{"formula": "GeMg₄Pb", "sg": "P4/mmm", "xc": "PBEsol", "cell volume per atom [Å³ per atom]": 23.9}
{"formula": "GdMgAg2", "sg": "Fm-3m", "xc": "r2SCAN", "cell volume per atom [Å³ per atom]": 21.6}
{"formula": "beta-O₂Sb", "xc": "r2SCAN", "cell volume per atom [Å³ per atom]": 12.9, "measured": "volume = 12.66 Å³/atom (diffraction)"}
{"formula": "Ge2PoI2", "sg": "R3m", "xc": "r2SCAN+rVV10", "cell volume per atom [Å³ per atom]": 34.1}
{"formula": "O₃Sb₂", "sg": "P3̄m1", "case": "at 3 GPa", "xc": "PET-OMat-S+D3(BJ) (machine-learned potential)", "cell volume per atom [Å³ per atom]": 13.7, "measured": "O3Sb2 (Fd-3m) at ambient pressure: volume = 17.17 Å³/atom (diffraction)"}
{"formula": "Zr2Ni", "sg": "I4/mcm", "xc": "r2SCAN", "cell volume per atom [Å³ per atom]": 18.3, "measured": "volume = 18.47 Å³/atom (diffraction)"}
{"formula": "Nb₃Ru₄Ti", "sg": "Im3̄m", "xc": "PBE", "cell volume per atom [Å³ per atom]": 15.7}
{"formula": "Ge₅MgMn₆Sc", "sg": "R3m", "xc": "r2SCAN", "cell volume per atom [Å³ per atom]": 15.2}
{"formula": "Sr2MgMoO6", "sg": "I4/m", "xc": "PBE", "cell volume per atom [Å³ per atom]": 12.6, "measured": "Sr2MgMoO6 (P-1): volume = 12.27 Å³/atom (diffraction)"}
{"formula": "AlGaP₂", "sg": "P3m1", "xc": "GFN1-xTB (tight binding)", "cell volume per atom [Å³ per atom]": 21.9}
{"formula": "Cu₃S₂Tl", "sg": "P3̄m1", "case": "ISPIN = 1", "xc": "PBE", "cell volume per atom [Å³ per atom]": 24.5}
{"formula": "AuIn₂", "sg": "Fm3̄m", "xc": "PET-OMat-S (machine-learned potential)", "cell volume per atom [Å³ per atom]": 24.5, "measured": "volume = 22.91 Å³/atom (diffraction)"}
{"formula": "fluorite-type BaCl₂", "xc": "r2SCAN+rVV10", "cell volume per atom [Å³ per atom]": 32.3, "measured": "volume = 32.95 Å³/atom (diffraction)"}
{"formula": "La₂O₂Se", "sg": "P3̄m1", "case": "under uniaxial strain of +2.25% in the [0001] direction", "xc": "BLYP", "cell volume per atom [Å³ per atom]": 22.1, "measured": "unstrained La2O2Se (P-3m1): volume = 20.44 Å³/atom (diffraction)"}
{"formula": "face-centered cubic Ti", "xc": "LAK", "cell volume per atom [Å³ per atom]": 18.3, "measured": "Ti (P63/mmc): volume = 17.64 Å³/atom (diffraction)"}
{"formula": "InO(OH)", "sg": "Cmc21", "xc": "r2SCAN", "cell volume per atom [Å³ per atom]": 11.2, "measured": "InO(OH) (Pmn21): volume = 9.80 Å³/atom (diffraction)"}